Computed values

[r2SCAN] Ca₃Ta₂Nb₄O₁₂ [Pmc2₁]: cell volume per atom = 13 Å³/atom
[r2SCAN+D4] CdGa₂O₄ [P-42m]: cell volume per atom = 14 Å³/atom
[PBEsol] Zn₂SiO₄ [I-42m]: cell volume per atom = 12 Å³/atom; vs experiment: Zn2SiO4 (R-3): volume = 12.52 Å³/atom (diffraction)
[vdW-DF3-opt2] Na₂BrI [P4/mmm]: cell volume per atom = 30 Å³/atom
[PET-OMat-S (machine-learned potential)] AgSn₂ [I4/mcm]: cell volume per atom = 24 Å³/atom
[r2SCAN] Be₅CN₂ [I-4m2]: cell volume per atom = 7 Å³/atom
[r2SCAN] InSb, at 2 GPa: cell volume per atom = 34 Å³/atom; vs experiment: InSb (F-43m) at ambient pressure: volume = 33.98 Å³/atom (diffraction)
[r2SCAN-L] BaRu₂SiP [I4mm]: cell volume per atom = 20 Å³/atom
[PBEsol] Sc₂CuIn₃ [P3m1]: cell volume per atom = 21 Å³/atom
[PET-OMAD-S (machine-learned potential)] ω-Mo: cell volume per atom = 16 Å³/atom; vs experiment: Mo (Im-3m): volume = 15.58 Å³/atom (diffraction)
[LDA] HfZr₂O [C2/c]: cell volume per atom = 17 Å³/atom
[PBEsol] Pb₂ZrTiO₆ [P4/mmm]: cell volume per atom = 13 Å³/atom
[PBEsol] Sc₆TeO₁₂ [R-3]: cell volume per atom = 11 Å³/atom
[SCAN] Hf2MoNi [P4/mmm]: cell volume per atom = 17 Å³/atom
[rVV10] ZrSe₂ [P6₃mc]: cell volume per atom = 26 Å³/atom
[r2SCAN+rVV10] ReSbO2F8 [P21/c]: cell volume per atom = 13 Å³/atom
[PBEsol] PbMg₃SeTe₃ [Pmm2] (remark: doubtful: two programs disagree under PBEsol): cell volume per atom = 34 Å³/atom
[r2SCAN+SOC] Ti₄IrAg [P4/mmm]: cell volume per atom = 16 Å³/atom
[HSE06] Sr2IrRuFe2Ge4 [C222]: cell volume per atom = 19 Å³/atom
[rVV10] Bi₄As₂Se₃ [P-3m1]: cell volume per atom = 29 Å³/atom
[r2SCAN] hexagonal Dy₂O₃: cell volume per atom = 14 Å³/atom; vs experiment: Dy2O3 (Ia-3): volume = 15.01 Å³/atom (diffraction)
[HSE06] BaCu₂GeSe₄ [I222]: cell volume per atom = 26 Å³/atom
[r2SCAN] Cs₂AuAs [Cmcm], +0.75% biaxial strain in the (001) plane: cell volume per atom = 37 Å³/atom
[r2SCAN] PbMg₂O₄ [P4₁22]: cell volume per atom = 12 Å³/atom
[r2SCAN] Tm2S3 [R-3c]: cell volume per atom = 24 Å³/atom; vs experiment: volume = 24.11 Å³/atom (diffraction)
[r2SCAN] KMnRuO₆ [P312]: cell volume per atom = 14 Å³/atom
[HSE06] NbMoGe2 [P3m1]: cell volume per atom = 16 Å³/atom
[r2SCAN] Sr₂GdCu₂RuO₈ [P4/mbm]: cell volume per atom = 12 Å³/atom
[r2SCAN] YMgAgZn [F-43m]: cell volume per atom = 20 Å³/atom
[r2SCAN+rVV10] cubic GeTe: cell volume per atom = 26 Å³/atom; vs experiment: volume = 27.16 Å³/atom (diffraction)
[PET-OMat-S (machine-learned potential)] Ga₃Al₂P₃Sb₂ [Imm2], -2% biaxial strain in the (001) plane: cell volume per atom = 24 Å³/atom
[r2SCAN] ScHf₂Zr₇ [Immm]: cell volume per atom = 23 Å³/atom